[r2SCAN meta-GGA] BCCoHf in P4/nmm: bulk modulus = 252 GPa
[DFT (PBEsol)] NaHgBiS4 in I-4: bulk modulus = 13 GPa
[r2SCAN meta-GGA] Fe3Co3Rh2 in R-3m: bulk modulus = 203 GPa
[r2SCAN+rVV10] C₁₆H₂₄Cl₄CuN₂ in C2: bulk modulus = 11 GPa
[r2SCAN meta-GGA] Au₄Mg₅Pt in P4/mmm: bulk modulus = 99 GPa
[r2SCAN meta-GGA] ZrNbSnC in P-3m1: bulk modulus = 145 GPa
[r2SCAN+U] Nb₂O₇U in Cmcm: bulk modulus = 194 GPa
[r2SCAN+rVV10] BaSn₂Te₃ in C2/c: bulk modulus = 31 GPa
[r2SCAN meta-GGA] Au₃Zn in Cmce: bulk modulus = 145 GPa
[r2SCAN meta-GGA] B₂LaMn₂ in I4/mmm: bulk modulus = 116 GPa
[r2SCAN meta-GGA] AuYbZn in Pnma: bulk modulus = 78 GPa
[r2SCAN meta-GGA] InPtRh₂ in P4/mmm: bulk modulus = 216 GPa
[r2SCAN meta-GGA] GdGe₂Mn₂ in I4/mmm: bulk modulus = 82 GPa
[r2SCAN meta-GGA] LaN₂V in C2: bulk modulus = 136 GPa
[r2SCAN meta-GGA] Al₂Bi₅O₁₂ in C2/m: bulk modulus = 131 GPa
[r2SCAN+U] Rb3Mo2O8 in C2/c: bulk modulus = 20 GPa
[r2SCAN meta-GGA] CaHf2ZrN4 in P2/m: bulk modulus = 228 GPa
[r2SCAN meta-GGA] Ga₂O₄V in Imma: bulk modulus = 198 GPa
[r2SCAN meta-GGA] Ga₂Ge₂La₃ in C2/m: bulk modulus = 67 GPa
[r2SCAN meta-GGA] AlGa in P1̄: bulk modulus = 74 GPa
[PET-OMAD-S (machine-learned potential)] xenotime-type LuO₄P: bulk modulus = 116 GPa; vs experiment: bulk modulus 169.3 GPa (Hill average of elastic constants measured by Brillouin scattering)
[r2SCAN meta-GGA] Ca₆NRh₂ in P2₁/c: bulk modulus = 41 GPa
[r2SCAN meta-GGA] face-centered cubic Au: bulk modulus = 154 GPa; vs experiment: bulk modulus 173 GPa
[MACE-MPA-0 (machine-learned potential)] Re₈TaTiW₄ in Amm2: bulk modulus = 337 GPa
[PET-MAD-S 1.6+D3(BJ) (machine-learned potential)] BiCa₃H₃Sb₂Zn₃ in R3: bulk modulus = 49 GPa
[PET-OMat-S (machine-learned potential)] Y5ScSb6 in C2/m: bulk modulus = 58 GPa
[r2SCAN+rVV10] KHCO3 in P21/c: bulk modulus = 30 GPa
[DFT (PBEsol)] AsCSc₂ in P6₃/mmc: bulk modulus = 120 GPa
[r2SCAN meta-GGA] HfNb₃O₆ in R3̄: bulk modulus = 152 GPa
[r2SCAN meta-GGA] GeSi₅Ti₂Zr in Cmcm: bulk modulus = 131 GPa
[r2SCAN meta-GGA] C₉Sc₄V₆ in C2/m: bulk modulus = 219 GPa
[r2SCAN+rVV10] Cd₅Li₆Sb₄Sn in P1: bulk modulus = 43 GPa